Calculated properties

Compound  Space group  System  Method  Result  measured
trigonal BaTiP$_2$S$_8$  P$\bar{3}$  (0001) biaxial strain, ε$_∥$ = +4.5%, ε$_⊥$ = 0  r2SCAN  minimum optical phonon frequency ω$_{min}$ at the Γ point (imaginary modes negative) 35.10 cm-1  -
double perovskite Cs2NaScBr6  Fm-3m  -  r2SCAN+D3(BJ)-ATM  minimum optical phonon frequency ω$_{min}$ at the Γ point (imaginary modes negative) 19.16 cm-1; relative permittivity ε$_r$ (electronic contribution, averaged over directions) 3.146; long-wavelength refractive index n$_∞$ averaged over polarisation directions 1.774; birefringence (n$_e$ − n$_o$) 0.000  -
PtPbBiO6  P312  -  HSE06  minimum optical phonon frequency ω$_{min}$ at the Γ point (imaginary modes negative) 84.11 cm-1  -
monoclinic AlSI  C2/m  -  r2SCAN+D3(BJ)  minimum optical phonon frequency ω$_{min}$ at the Γ point (imaginary modes negative) 33.70 cm-1; mean phonon thermal conductivity κ$_{ph}$ at a temperature of 300 K 3.144 W m⁻¹ K⁻¹; mean phonon thermal conductivity κ$_{ph}$ at 300 K, excluding phonon-isotope scattering 3.156 W m⁻¹ K⁻¹  -
chalcopyrite AgGaS2  I-42d  +0.75% uniaxial strain along [001]  r2SCAN  minimum optical phonon frequency ω$_{min}$ at the Γ point (imaginary modes negative) 34.92 cm-1; relative permittivity ε$_r$ (electronic contribution, averaged over directions) 6.251; long-wavelength refractive index n$_∞$ averaged over polarisation directions 2.500  unstrained AgGaS2 (I-42d): electronic permittivity 5.7 (optical reflectivity); unstrained AgGaS2 (chalcopyrite, I-42d): refractive index 2.4 (mid-infrared)
tetragonal K$_2$HgSiSe$_4$  I$\bar{4}$2m  +2.4% strain along the [001] axis, no transverse cell relaxation  r2SCAN  minimum optical phonon frequency ω$_{min}$ at the Γ point (imaginary modes negative) 32.72 cm-1; relative permittivity ε$_r$ (electronic contribution, averaged over directions) 5.171; long-wavelength refractive index n$_∞$ averaged over polarisation directions 2.274; birefringence (n$_e$ − n$_o$) 0.478  -
rhombohedral cadmium carbodiimide  R$\bar{3}$m  +1.5% strain along the [11$\bar{2}$0] axis, no transverse cell relaxation  r2SCAN  minimum optical phonon frequency ω$_{min}$ at the Γ point (imaginary modes negative) 182.8 cm-1; relative permittivity ε$_r$ (electronic contribution, averaged over directions) 4.133; long-wavelength refractive index n$_∞$ averaged over polarisation directions 2.033  -
rhombohedral CaSc$_2$TiO$_6$  R$\bar{3}$  -  r2SCAN  minimum optical phonon frequency ω$_{min}$ at the Γ point (imaginary modes negative) 159.7 cm-1; relative permittivity ε$_r$ (electronic contribution, averaged over directions) 4.000; long-wavelength refractive index n$_∞$ averaged over polarisation directions 2.000; birefringence (n$_e$ − n$_o$) -0.344  -